Computed values

1. Tl3Bi3ZrSe8 [R-3m]: r2SCAN+rVV10 average Bader charge of Tl 0.58 e, average Bader charge of Bi 1.17 e, average Bader charge of Zr 2.05 e, average Bader charge of Se -0.91 e
2. BaSr₂(PO₄)₂ [R3̄m, no. 166]: diffusion Monte Carlo on cohesion (with LDA's fixed nodes, against r2SCAN) change in cohesive energy on going from DFT to diffusion QMC -0.03 eV/atom
3. TmAu2 [I4/mmm]: DFT (PBEsol) cell volume per atom 19.5 Å3/atom; vs experiment: volume 19.69 Å³/atom (diffraction)
4. K3LiNp2S6 [C2/m]: r2SCAN+rVV10 electron DOS effective mass 11 m₀, conduction-band effective DOS at 300 K 9e+20 per cm³, energy separation to the next conduction band of the same spin 0.04 eV, effective mass of a hole (m*h) 16 m₀, hole density-of-states effective mass 14 m₀, effective density of states in the valence band at 300 K 1.4e+21 per cm³
5. Hg₂BeTe₃ [Cmc2₁, no. 36]: r2SCAN+rVV10 and r2SCAN (remark: signs depend on the cell's orientation) piezoelectric strain coefficient d15 -8.4 pC/N, piezoelectric strain coefficient d24 -8.5 pC/N, piezoelectric strain coefficient d31 -0.2 pC/N, piezoelectric strain coefficient d32 -1.4 pC/N, piezoelectric strain coefficient d33 0.7 pC/N
6. KBH₄ [P4₂/nmc, no. 137], substitutional Si impurity at the B site (Si_{B}): r2SCAN with HSE06 band edges no-phonon line energy for hole trapping by the defect in charge state 0 5.13 eV, reorganization energy for hole capture by the q = 0 defect 2.41 eV, average vibrational quantum for hole capture by a center of charge 0 100 meV, lower-bound Huang-Rhys factor for capture of a hole by the defect with charge 0 24.1, classical hole capture barrier from the configuration coordinate diagram (initial charge 0) 0.77 eV, peak photon energy emitted if hole capture by the 0 charge state is radiative 2.72 eV
7. HoMgSn [I4/mmm, no. 139]: DFT (r2SCAN) electronic density of states at the Fermi level N(EF) 0.32 per eV per atom
8. Cu₀.₇₅Ag₂.₂₅AsS₄ [Pmn2₁, no. 31], disordered solid solution: DFT (r2SCAN) formation energy per atom -0.17 eV/atom
9. ScZr₆Zn₂ [C2/m, no. 12]: DFT (r2SCAN) Sc-3d N(EF) per eV per Sc atom 0.87, Zr-4d N(EF) per eV per Zr atom 0.95, Zn-3d N(EF) per eV per Zn atom 0.013
10. Sc₅AsTe₄ [Immm, no. 71]: DFT (PBEsol) cell volume per atom 23.5 Å3/atom
11. Rb₃LiPu₂Se₆ [C2/m, no. 12]: r2SCAN+rVV10 EFG Vzz (Li) 0.036 ×10²¹ V/m², asymmetry parameter η of the Li EFG tensor 0.32, absolute value of the nuclear quadrupole coupling constant of lithium 0.035 MHz, max. NQR freq. (Li) 0.018 MHz
12. Sr₃Au₄Sn₇ [C2/m, no. 12]: DFT (r2SCAN) modulus of rigidity 21.7 GPa, elastic modulus 58.2 GPa, Poisson ratio 0.34, density ρ 8.68 g cm⁻³, B 60.2 GPa, A^U 1.1
13. Nb₄CTe₅ [C2/m, no. 12]: DFT (r2SCAN) mean imaginary part of the interband dielectric function from 800 to 2500 nm 21
14. RhAuZn₆ [Fmmm, no. 69]: DFT (r2SCAN) maximum ρλ over the transport axes 14.0 ×10⁻¹⁶ Ω m²
15. TiP₂S₆ [R3, no. 146]: r2SCAN+rVV10 and r2SCAN Raman shift Δν̃ of the most intense peak 282 cm-1, Raman peak area percent (strongest line) 32, Raman scattering efficiency S of the strongest mode 3200 ×10⁻⁹ per cm per sr, Raman scattering efficiency dS/dΩ summed over all modes 10000 ×10⁻⁹ per cm per sr, average electronic contribution to the dielectric constant 7.48
16. Hf₄C₂SbTe [P6̄m2, no. 187]: DFT (r2SCAN) band center ε_5p − EF of occupied Sb states -3.32 eV, Te 5s electron count per atom (filled states) 1.6, band center ε_5s − EF of occupied Te states -12.70 eV, Te 5p electron count per atom (filled states) 4.3, band center ε_5p − EF of occupied Te states -4.37 eV